compound; space group; case; method; remark; result; measured
orthorhombic calcium iridium nitride (Ca3IrN); Cmcm, orthorhombic; -; r²SCAN; -; formation enthalpy -0.56 eV per atom; -
alpha-Cs2MoO4; Pnma; -; r²SCAN+rVV10; -; net spin moment 0.00 μ_B/atom; -
CaCuIn2; Cmcm; at 2 GPa; PBEsol; -; atomic volume 20.9 Å³/atom; CaCuIn2 (Cmcm) at ambient pressure: volume 22.09 Å³/atom (diffraction)
tetragonal BaTiO3(110)/Ca3PN(110) junction; -; -; r²SCAN+rVV10; -; "ideal work of separation 0.87 J/m2; minimum distance across the interface d_min 2.20 Å; interface dipole 1.29 eV"; -
tetragonal MgPb4S3Se2; I4mm, tetragonal; -; r²SCAN; -; frequency of the lowest Γ-point optical mode (negative values denote imaginary frequencies) -59.76 cm⁻¹; -
tetragonal ZrIrPtIn intermetallic; I-4m2, tetragonal; -; r²SCAN; -; electronic density of states N(E_F) with SO coupling 0.11 per eV per atom; -
Cu2CdSnSe2S2; C2; (100) surface; HSE06, as a correction to r²SCAN+rVV10; -; "surface ionization potential from the HSE06 hybrid functional 5.41 eV; E_vac − E_CBM (HSE06, most stable face) 4.53 eV"; -
monoclinic ClF3Ge; P2_1, monoclinic; -; r²SCAN+rVV10; -; "convex hull distance ΔE_hull 26 meV atom⁻¹; cohesion energy 3.80 eV per atom; density 3.06 g/cm3"; -
monoclinic Gd2K2Sb2Se9; C2/m, monoclinic; -; r²SCAN+rVV10; -; "shortest Se–Se distance 2.40 Å; shortest Sb–Se bond length 2.61 Å; shortest Gd–Se bond length 2.91 Å; shortest K–Se bond length 3.28 Å"; -
K3Sc2MoO6; C2/m; -; r²SCAN+U; -; "average K Bader charge 0.81 e; average Sc Bader charge 2.06 e; average Mo Bader charge 1.86 e; average O Bader charge -1.40 e"; -
monoclinic S3SbY; P2_1/m, monoclinic; -; DD-r²SCANH; -; calculated VBM–CBM gap 1.51 eV; -
tetragonal ordered Hf0.75Zr0.25O2; P-4m2, tetragonal; using the Hf3TiO8 cell parameters; r²SCAN; -; calculated VBM–CBM gap 5.02 eV; -
hexagonal tantalum indium sulfide (TaInS2); P-6m2, hexagonal; -; PBEsol; -; atomic volume 20.3 Å³/atom; -
tetragonal At2Ca2Cl5Cs3; I4/mmm, tetragonal; -; r²SCAN+rVV10; -; "average Cs Bader charge 0.84 e; average Ca Bader charge 1.58 e; average At Bader charge -0.76 e; average Cl Bader charge -0.83 e"; -
ZnS; P3m1; Hf substituting for Zn (site 2 of 8), 1 in 24; r²SCAN+D3(BJ)-ATM; doubtful: the moment doesn't fit the electron count, so bands are partly filled on this k-mesh; "net magnetic moment of the simulation cell (spin only) 1.875 μ_B; largest on-site spin moment 0.793 μ_B"; -
Li2Sr2Mg15; R-3m; -; r²SCAN; -; atomic volume 25.8 Å³/atom; -
andalusite-structured Al2SiO5(101)/Pd(001) interface; -; -; r²SCAN+rVV10; this method failed a lab check: a work of adhesion's change between two substrates; "ideal work of separation 1.02 J/m2; W_ad (capped at 2γ_metal) 1.02 J/m2; Young's contact angle 121 deg"; -
hexagonal O12RbSe2V3; P6_3, hexagonal; -; r²SCAN; -; "modulus of rigidity (G) 22.4 GPa; Young modulus 56.9 GPa; Poisson's ratio 0.27; density 3.88 g/cm3; K 35.1 GPa; universal anisotropy 0.70"; -
monoclinic Bi3Se2Te2; C2/m, monoclinic; (110) facet, slab thickness = 8.3 Å; r²SCAN; -; calculated VBM–CBM gap 0.25 eV; -
orthorhombic CaIn intermetallic; Cmmm, orthorhombic; -; r²SCAN; -; "5s orbital population per In atom (occupied states) 1.5; DOS-weighted average of E − E_F over occupied In 5s states -5.31 eV; 5p orbital population per In atom (occupied states) 2.8; DOS-weighted average of E − E_F over occupied In 5p states -1.66 eV"; -
tetragonal silver barium strontium antimonide (Ag2BaSrSb2); P-4m2, tetragonal; -; SCAN+rVV10; -; hole effective mass m_h* harmonically averaged over directions 0.241 m0; -
triclinic C16H14Cl2N4OZn; P-1, triclinic; -; r²SCAN+rVV10; -; "m*_DOS (electrons) 4.9 m0; effective conduction band density of states (300 K) 2.7e+20 cm⁻³; splitting between the lowest and second-lowest conduction bands 0.14 eV; m_h* 22 m0; valence-band density-of-states effective mass 10 m0; valence band effective density of states N_v at 300 K 8.1e+20 cm⁻³"; -
monoclinic Y2Ir2Zn3 intermetallic; C2/m, monoclinic; -; r²SCAN; -; formation enthalpy -0.65 eV per atom; -
In contact to BP(001); -; -; r²SCAN; -; specific interface energy γ_i 0.93 J/m2; -